With HSE06, we obtain for Sr₂SnTcO₆ (P2₁/c) a calculated E_gap of 2.40 eV.

With GW (G₀W₀@PBE), we obtain for In₂GaAlN₄ (P3m1) a calculated E_gap of 1.04 eV.

With r²SCANh, we obtain for WCl₄ (C2/m) a calculated E_gap of 1.14 eV.

With HSE06, we obtain for C₁₅H₁₃AgN₈O₃ (P1̄) a calculated E_gap of 3.96 eV.

With GW (G₀W₀@r²SCAN), we obtain for BaYZn₃GaO₇ (P6₃mc) a calculated E_gap of 4.65 eV.

With HSE06, we obtain for SrS₃ (Pmma) a calculated E_gap of 1.24 eV.

Calculations on CaAl2Si2-type BaCd2As2 (P-3m1) with r²SCAN+rVV10 yield a calculated E_gap of 0.74 eV. In the lab, BaCd2As2 (P-3m1) shows a band gap of 0.4 eV (CaAl2Si2-type trigonal, ceramic, four-probe electrical resistivity versus temperature).

Calculations on Rb2SbB3O8 (P21/c) with HSE06 yield a calculated E_gap of 5.67 eV.

Calculations on hexagonal Rb₃Bi with HSE06 yield a calculated E_gap of 0.29 eV.

With PBEsol, we obtain for Si₇C (Amm2) (+2.25% shear deformation between [100] and [001]) a calculated E_gap of 0.00 eV.

Calculations on C₈H₁₀BrN₃O₂ (Cc) with HSE06 yield a calculated E_gap of 3.13 eV.

Calculations on YP₂ (P6/mmm) with WC yield a calculated E_gap of 0.00 eV.